Calculations on AsMgPt (space group #216) with r2SCAN meta-GGA yield an ε″ (interband, 3 eV) of 8.9 and an ε″ (interband, 5 eV) of 6.9.
With r²SCAN + SOC, we obtain for holes in LiNb3O8 (space group P21/c) (remark: The holes are so heavy that they may hop rather than move in bands, which the calculation assumes) a Seebeck coefficient S at T = 300 K and doping concentration 1e+18 cm⁻³ of 685 uV/K, a Seebeck coefficient S at T = 300 K and doping concentration 1e+19 cm⁻³ of 487 uV/K and a Seebeck coefficient S at T = 300 K and doping concentration 1e+20 cm⁻³ of 292 uV/K.
Calculations on TiTa2Cr (space group P4/mmm) with r2SCAN meta-GGA yield a lattice constant a of 3.109 Å, a unit-cell parameter c of 6.665 Å, a theoretical density of 11.90 g/cc and a nearest-neighbor distance averaged over all atoms of 2.711 Å.
With r²SCAN+rVV10, we obtain for Ag2HgSiTe2Se2 (space group C2) a Se-site V$_{zz}$ of 23.6 ×10²¹ V/m² and an EFG asymmetry (Se) of 0.55.
With r²SCAN+D3(BJ), we obtain for beta-gallium selenide (+2% biaxial strain in the (10-10) plane, other dimensions held) a calculated VBM–CBM gap of 1.40 eV. In experiments on unstrained GaSe (P63/mmc), the band gap is 2.0 eV.
With r2SCAN meta-GGA, we obtain for Y3Au4Sn2Si2 (space group Immm) a Si–Si nearest-neighbor distance of 2.40 Å, an Au–Si nearest-neighbor distance of 2.42 Å, an Au–Sn nearest-neighbor distance of 2.82 Å, an Y–Au nearest-neighbor distance of 3.09 Å and an Y–Si nearest-neighbor distance of 3.09 Å.
With r²SCAN+rVV10, we obtain for Br$_{2}$GeLa$_{2}$ (space group #166) an effective hole mass parallel to the ab plane of 1.2 m0 and a m*$_{h}$,∥c of 25 m0.
Calculations on Ni$_{3}$Pt (space group #139) with r²SCAN + SOC yield a m$_{orb}$(Pt) for M ∥ a of 0.118 μB.
With PBE0, we obtain for Ge on Ga's site next to Ge on Ga's site in beta-Ga2O3 (space group C2/m) (remark: at or just beyond a band edge in HSE06) a (+2/0) thermodynamic transition level above the valence band edge of 4.65 eV and a (+2/0) thermodynamic transition level below the conduction band edge of 0.25 eV.
Calculations on Ag$_{2}$Au$_{2}$La (space group #139) with r2SCAN meta-GGA yield a C$_{11}$ of 102 GPa, a C$_{12}$ of 88.1 GPa, a C$_{13}$ of 76.5 GPa, a C$_{33}$ of 133 GPa, a C$_{44}$ of 28.4 GPa and a C$_{66}$ of 38.4 GPa.
Calculations on a rhombohedral InSe(0001)/Ba$_{2}$ZrO$_{4}$(001) junction with r²SCAN+rVV10 yield a W$_{sep}$ of 0.301 J m⁻², a shortest interatomic distance across the interface of 3.21 Å and an interface dipole Δ of 0.683 eV.
With r²SCAN+rVV10, we obtain for CoS$_{3}$V (space group #11) an energy separation to the next valence band of the same spin of 0.40 eV.
Calculations on Ni$_{4}$Zn (space group #87) with r2SCAN meta-GGA yield a real part of the dielectric function at 633 nm of -12 and an ε$_{2}$ at 633 nm of 20.
With r²SCAN shifted to the HSE06 gap, we obtain for double perovskite Ba2ErSbO6 a photon energy at which the direct absorption coefficient reaches 10 μm⁻¹ of 6.75 eV, a direct absorption coefficient at 589 nm of 0.00 per μm and an ideal solar cell efficiency for a 0.5 μm thick absorber with direct absorption only of 0.0 %.
With r²SCAN+rVV10 with dielectric-dependent hybrid r²SCAN band edges, we obtain for CuBr(110) on top of SiGe(110) (remark: not checked against measurements) a band offset VBM(CuBr) − VBM(SiGe) of -1.05 eV and a band offset CBM(CuBr) − CBM(SiGe) of 0.61 eV.
Calculations on Ac2O2Se (space group P-3m1) (at 300 K) with r2SCAN meta-GGA yield a cubic anharmonic force as a percentage of the harmonic force at classical thermal displacements of 14, a four-phonon share of heat-carrying phonon scattering in per cent of 6 and a coherences' conductivity κ$_{C}$ as a percentage of total lattice thermal conductivity of 1.
Calculations on CuO$_{4}$V (space group #74) with r²SCAN + SOC (remark: The undoped crystal's own electrons and holes change the coefficient by 10 μV/K or more up to 10¹⁹ per cm³ at 600 K and up to 10²⁰ at 900 K, and the second set's often at heavier doping and lower temperature too. Those values hang on the gap, and on giving electrons and holes the same relaxation time. r2SCAN usually makes a gap too narrow. HSE06 gives these bands a gap of 1.88 eV) yield an undoped thermopower at 300 K with ∇T along a of 443 uV/K, an undoped thermopower at 600 K with ∇T along a of 196 uV/K, an undoped thermopower at 900 K with ∇T along a of 127 uV/K, an intrinsic S$_{bb}$(300 K) of 61 uV/K, an intrinsic S$_{bb}$(600 K) of 62 uV/K and an intrinsic S$_{bb}$(900 K) of 51 uV/K.
Calculations on Se$_{4}$Tl$_{4}$V (space group #121) with r²SCAN+rVV10 yield an unscreened plasma frequency of 1.19 eV, an rms Fermi velocity ⟨v_F²⟩^(1/2) of 2.74 ×10⁵ m/s, a ρ$_{0}$ × λ of 97.0 ×10⁻¹⁶ Ω m², a smallest intraband plasma frequency of 1.04 eV, a ħω_p (max) of 1.26 eV and a ρλ along the most favorable axis of 81.8 ×10⁻¹⁶ Ω m².
Calculations on CHfInZr (space group #160) with r2SCAN meta-GGA yield a real part of the dielectric function at 633 nm of 5.3 and an ε$_{2}$ at 633 nm of 16.
Calculations on Pd$_{2}$Y$_{3}$ (space group #127) with r2SCAN meta-GGA yield a Pd–Pd nearest-neighbor distance of 2.92 Å and an Y–Pd nearest-neighbor distance of 3.00 Å.
Calculations on Sc2IrPd3Si4 (space group P-4m2) with r2SCAN meta-GGA yield an average atomic basin volume of scandium from Bader analysis of 11.6 Å^3, an average atomic basin volume of palladium from Bader analysis of 20.2 Å^3, an average atomic basin volume of iridium from Bader analysis of 22.0 Å^3 and an average atomic basin volume of silicon from Bader analysis of 13.4 Å^3.
With r2SCAN meta-GGA, we obtain for zircon-type scandium vanadate (space group #141) a theoretical density of 3.748 g/cc, a nearest-neighbor distance averaged over all atoms of 1.778 Å, a lattice constant a of 6.798 Å, a unit-cell parameter c of 6.132 Å and a mean distance d$_{avg}$ of the 8 nearest atoms from the Sc site of 2.251 Å. Experiment gives ScVO4 (I41/amd) a density of 3.6 g/cm³ and a = 6.777, c = 6.134 Å (X-ray powder diffraction).
With r2SCAN meta-GGA, we obtain for Na2Mn2Se3 (space group C2/c) a calculated VBM–CBM gap of 2.38 eV.
With r²SCAN with HSE06 band edges, we obtain for a Ca-on-Ba antisite in barytocalcite barium calcium carbonate (in the growth that favours it most) a formation energy with the Fermi level at midgap of 0.51 eV.